Simulation summary

Cs2Sr2PBi (P4mm) by HSE06 hybrid DFT -> computed minimum vertical band gap 1.527 eV
C2 N2 Zn1 (I-42d, no. 122) by r²SCAN+D3(BJ) -> computed minimum vertical band gap 5.929 eV
Nb1 S4 Y1 (P2/c, no. 13), on the lattice of LaNbS4 by r²SCAN+SOC -> computed minimum vertical band gap 1.276 eV
cubic zirconium(IV) oxide (Fm-3m, no. 225) by GW (G0W0 from PBE) -> computed minimum vertical band gap 5.241 eV [measured: ZrO2 (monoclinic, P21/c): smallest direct gap = 5.3 eV (electron energy loss spectroscopy)]
ordered Cs0.5K0.5H (R3m, no. 160) by HSE06 hybrid DFT -> computed minimum vertical band gap 3.627 eV
Zr3S3Se2Te (Cm), +1.5% biaxial strain in the (001) plane, other dimensions held by HSE06+D3(BJ) -> computed minimum vertical band gap 0.946 eV
Cd1 Se2 Sn1 (P3m1, no. 156) by evGW0@r²SCAN -> computed minimum vertical band gap 1.322 eV
ordered Mg0.5Cd0.25Zn0.25S(010) (Cm, no. 8), 9.9 Å film by HSEsol -> computed minimum vertical band gap 3.595 eV
ordered Cd0.25Zn0.75S0.5Se0.5 (Amm2, no. 38) by PBEsol+D3(BJ) -> computed minimum vertical band gap 1.019 eV
B2 S4 Sr1 (R-3, no. 148), +2% biaxial strain in the (0001) plane by DSH -> computed minimum vertical band gap 4.873 eV
Na2 P2 Th1 (P-3m1, no. 164), +3% uniaxial strain along [0001] by r²SCAN+SOC -> computed minimum vertical band gap 1.876 eV
Pb3Ge2O7 (R-3c) by r2SCAN meta-GGA -> computed minimum vertical band gap 2.742 eV
ordered ZnS0.2Se0.6Te0.2 (R3m, no. 160) by GW (G0W0 from r²SCAN) -> computed minimum vertical band gap 1.632 eV
ordered In0.8Ga0.2P (I-4, no. 82) by r²SCAN+D3(BJ)-ATM -> computed minimum vertical band gap 1.298 eV [measured: In0.8Ga0.2P (alloy, F-43m): band gap = 1.54 eV (single crystal, 300 K, direct, absorption)]
Ba2 Mg2 O2 Se1 Te1 (P3m1, no. 156) by HSE06 hybrid DFT -> computed minimum vertical band gap 2.992 eV
Cu2 Ge1 S1 Se2 (Cmc2_1, no. 36), -1.2% biaxial strain in the (010) plane by HSE06 hybrid DFT -> computed minimum vertical band gap 1.238 eV, elastic strain energy 2.336 meV per atom, average of the two in-plane principal stresses (tension taken as positive) -1.503 GPa
C10H2Cl2O2S2 (P2_1/c, no. 14), at 4 GPa by N12-SX -> computed minimum vertical band gap 1.067 eV
scandium orthovanadate (P2/c, no. 13), at 3 GPa by optPBE-vdW -> computed minimum vertical band gap 1.973 eV [measured: ScVO4 (I41/amd) at ambient pressure: optical gap = 3.49 eV (77 K, lowest band of the luminescence excitation spectrum)]
C17H10N5O8Se4 (P-1) by optB88-vdW -> computed minimum vertical band gap 0.822 eV
In1 O4 W1 (P-3m1, no. 164), -3% biaxial strain in the (10-10) plane by DFT (PBEsol) -> computed minimum vertical band gap 3.183 eV
boron nitride (F-43m, no. 216), +0.75% shear strain between [110] and [001] by DD-r²SCANH -> computed minimum vertical band gap 11.51 eV [measured: BN (hexagonal (layered), P63/mmc): smallest direct gap = 6.42 eV (film, 300 K, photocurrent excitation spectroscopy)]
As2 Ba3 Cd3 H3 Sb1 (R3, no. 146) by HSE06 hybrid DFT -> computed minimum vertical band gap 1.721 eV
LiO2Cl (Cmcm) by DFT-LDA -> computed minimum vertical band gap 2.808 eV
Ag1 Au1 K2 P2 Rb2 (Pm, no. 6), -0.75% biaxial strain in the (010) plane by HSE06 hybrid DFT -> computed minimum vertical band gap 1.702 eV, elastic strain energy 0.499 meV per atom, average of the two in-plane principal stresses (tension taken as positive) -0.337 GPa